Computed values

Rb₂HgSe (Fm3̄m, No. 225) by vdW-DF => volume 36.5 A^3/atom
Sc₅Ge₃ (P6₃/mcm, No. 193), +3% biaxial strain parallel to (0001) by r2SCAN => volume 21.1 A^3/atom
Pb₃SnS₄ (R3̄m, No. 166) by BEEF-vdW => volume 27.3 A^3/atom
Mo₂WPt₆Cu₃ (Cmmm, No. 65), -2% biaxial strain parallel to (001) by r2SCAN => volume 14.1 A^3/atom
Fe₃Ni₅ (R3̄m, No. 166), at 7.5 gigapascals by PET-OMat-S (machine-learned potential) => volume 10.2 A^3/atom
LiMnTe2 (I-42d) by r2SCAN => volume 30.5 A^3/atom
Al₄TeS₃Se₂ (Cm, No. 8) by r2SCAN => volume 26.8 A^3/atom
Cs₂ZnTe₂ (Ibam, No. 72) by r²SCAN+rVV10 => volume 41.9 A^3/atom
TlBiIn₂I₆ (R3, No. 146) by r²SCAN+rVV10 => volume 45.2 A^3/atom
LiH3O2 (C2/m), +1.5% biaxial strain in the (001) plane by HSE06+D3 => volume 7.4 A^3/atom [experimental value: unstrained LiH3O2 (C2/m): volume = 7.59 Å³/atom (diffraction)]
Au₂AgCu (Cmmm, No. 65) by HSE03+SOC => volume 16.2 A^3/atom
In2Te3 (P-3m1) by r²SCAN+rVV10 => volume 31.5 A^3/atom [experimental value: In2Te3 (F-43m): volume = 35.18 Å³/atom (diffraction)]
Ru₄CoNi₃ (Imm2, No. 44), at 10 gigapascals by PET-OMat-S (machine-learned potential) => volume 12.0 A^3/atom
Y3TiO (Pm-3m) by PBEsol => volume 20.9 A^3/atom
Dy2RhCu (Fm-3m) by r2SCAN => volume 20.1 A^3/atom
K₂HgCl₂F₂ (Pbam, No. 55) by r2SCAN => volume 22.6 A^3/atom
HfSe (I4₁md, No. 109) by HSE06 => volume 19.2 A^3/atom
MgTiIrPt (I4̄m2, No. 119) by r2SCAN => volume 15.0 A^3/atom
Y₅Mg (P6̄m2, No. 187) by PET-OMAD-S (machine-learned potential) => volume 30.2 A^3/atom
La2O2Se (I4/mmm) by PBEsol => volume 19.9 A^3/atom [experimental value: La2O2Se (P-3m1): volume = 20.44 Å³/atom (diffraction)]
LiHg₂InS₄ (I4̄, No. 82) by PBEsol => volume 23.9 A^3/atom
Ti4C2SnPb (P2/m) by HSE12s => volume 15.1 A^3/atom
FePt12Cu3 (P4/mmm) by r2SCAN => volume 14.5 A^3/atom
FePd₂ (Immm, No. 71) by r2SCAN => volume 14.2 A^3/atom
C₁₃H₁₂N₂O₂ (P1̄, No. 2), at 1 gigapascals by PET-OMat-S+D3(BJ) (machine-learned potential) => volume 8.7 A^3/atom [experimental value: C13H12N2O2 (P-1) at ambient pressure: volume = 10.06 Å³/atom (298 K, diffraction)]
C₁₄H₁₂Br₂CoO₆ (C2/c, No. 15) by r²SCAN+rVV10 => volume 10.7 A^3/atom
Cs₄BeBi₂ (R3̄m, No. 166) by PBEsol => volume 50.3 A^3/atom
Nb₃Ga (Cmcm, No. 63) by PBEsol => volume 16.8 A^3/atom [experimental value: Nb3Ga (Pm-3n): volume = 17.21 Å³/atom (diffraction)]
ZrZnAl₂ (P4/mmm, No. 123) by r2SCAN => volume 16.7 A^3/atom
CsCa₂TaO₅ (Immm, No. 71) by PBEsol => volume 14.8 A^3/atom
ZrMo₆S₈ (P1̄, No. 2) by r2SCAN => volume 18.5 A^3/atom
HfGeAs₂ (P4/nmm, No. 129) by r²SCAN+rVV10 => volume 19.5 A^3/atom